r2SCAN meta-GGA predicts that orthorhombic MnCu2Te3 in Imm2 has a heat of formation of -0.21 eV per atom.
r2SCAN meta-GGA gives monoclinic ZrHfMgLi2N4 in P2/c a heat of formation of -1.46 eV per atom.
DFT (PBEsol) predicts that In3AlP2As2 in R3m has a heat of formation of -0.25 eV per atom.
SCAN predicts that B1 potassium hydride has a heat of formation of -0.30 eV per atom. Experiment gives it a formation enthalpy of -57.7 kJ/mol (rock-salt, 298 K).
r2SCAN meta-GGA predicts that monoclinic RhAuSe4 in C2/m has a heat of formation of -0.25 eV per atom.
r2SCAN meta-GGA gives triclinic VPdSrO5 in P-1 a heat of formation of -2.17 eV per atom.
HSE06 hybrid DFT predicts that CaH4S2Br2 in C2/m has a heat of formation of -0.84 eV per atom.
r2SCANh predicts that cubic Al2Co3Si3O12 in Ia-3d has a heat of formation of -2.64 eV per atom.
r2SCAN meta-GGA predicts that orthorhombic Ni2La2Si in Immm has a heat of formation of -0.53 eV per atom.
r2SCAN+rVV10 gives monoclinic AuCoCuSe3 in C2/m a heat of formation of -0.15 eV per atom.
r2SCAN meta-GGA predicts that rhombohedral Mo3Ti2HfC6 in R3m has a heat of formation of -0.60 eV per atom.
r2SCAN-L gives chalcopyrite copper gallium disulfide a heat of formation of -0.67 eV per atom.
r2SCAN meta-GGA gives Y2ZrO5 in Cmcm a heat of formation of -3.73 eV per atom.
SevenNet-0 (machine-learned potential) gives Na2SiSe3 in Cmc21 a heat of formation of -0.85 eV per atom.
DFT (PBEsol) predicts that trigonal Zn2CdMgTe4 in P3m1 has a heat of formation of -0.48 eV per atom.
r2SCAN+rVV10 gives orthorhombic C4H3N3O in Pna2_1 a heat of formation of -0.15 eV per atom.
r2SCAN+rVV10 predicts that monoclinic OsRhYS5 in P2 (nonmagnetic calculation) has a heat of formation of -0.99 eV per atom.
DFT (PBEsol) predicts that trigonal V4C2SnGe in P-3m1 (superlattice with 2/2 periodicity) has a heat of formation of -0.51 eV per atom.
r2SCAN+U gives triclinic CuNi2Mn3P6O24 in P1 a heat of formation of -2.05 eV per atom.
WC predicts that Nb2CSb in R-3m (remark: doubtful: it includes the strain energy of another functional's geometry) has a heat of formation of -0.46 eV per atom.
HSE06 hybrid DFT gives WRu2In in Fm-3m a heat of formation of 0.06 eV per atom.
r2SCAN+rVV10 gives monoclinic SnTi2O5 in P2_1/c a heat of formation of -2.87 eV per atom.
r2SCAN meta-GGA gives Ba2Pd3Al9 in C2/c a heat of formation of -0.51 eV per atom.
r2SCAN+D3(BJ) predicts that rhombohedral GaInSeTe in R3m has a heat of formation of -0.50 eV per atom.
r2SCAN meta-GGA predicts that tetragonal ordered Ba0.25Sr0.75Zn in P4/mmm has a heat of formation of -0.16 eV per atom.
HSE06 hybrid DFT gives trigonal Ga3Pb3SbSi2O14 in P321 a heat of formation of -1.95 eV per atom.
BEEF-vdW gives cubic AlV7N2 in Fm-3m a heat of formation of -0.52 eV per atom.
DFT-LDA gives triclinic Al2AgCuC2O2Cl8 in P1 a heat of formation of -1.14 eV per atom.
MACE-MPA-0 (machine-learned potential) gives trigonal Cu2LuGdSi2 in P-3m1 (superlattice with 1/1 periodicity) a heat of formation of -0.66 eV per atom.
DFT-LDA gives ScIn2Al2N5 in R3m (remark: doubtful: it includes the strain energy of another functional's geometry) a heat of formation of -1.23 eV per atom.
BEEF-vdW, with its ensemble's spread predicts that cubic disodium tungstate in Fd-3m has a heat of formation of -2.23 eV per atom. Experiment gives it a formation enthalpy of -1545 kJ/mol (reaction calorimetry).
r2SCAN meta-GGA gives monoclinic silicon pyrophosphate in P2_1 a heat of formation of -2.49 eV per atom.